hybrid DFT (HSE06) run on Sr2TiMoO6 [C2/m] finished: computed bandgap = 0.5 eV
HISS run on CsPrS2 [R-3m], pressure: 1 GPa finished: computed bandgap = 0.0 eV
evGW0@r²SCAN run on cubic perovskite CsMgCl3 [Pm-3m] finished: computed bandgap = 7.5 eV [lab value: CsMgCl3 (P63/mmc): band gap 8.5 eV]
hybrid DFT (HSE06) run on NaInSb3As [Pnma] finished: computed bandgap = 0.7 eV
hybrid DFT (HSE06) run on MgGaVO4 [Imma] finished: computed bandgap = 3.0 eV
DD-r²SCANH run on SiS2 [P2_1/c] finished: computed bandgap = 4.9 eV
optB86b-vdW run on Ni3Zn [I4/mmm] finished: computed bandgap = 0.0 eV
hybrid DFT (HSE06) run on SrCa2Au6 [Immm] finished: computed bandgap = 0.0 eV
hybrid DFT (HSE06) run on HgMn(SCN)4 [I-4] finished: computed bandgap = 3.5 eV
DFT-PBEsol run on CdZn3Se2Te2 [R3m], ε_[11-20] = +2.25%, uniaxial finished: computed bandgap = 0.0 eV
r²SCAN+rVV10 run on EuGe2I6 [C2/m] finished: computed bandgap = 0.4 eV
DFT (r2SCAN) run on La6AlSi2 [Immm] finished: computed bandgap = 0.0 eV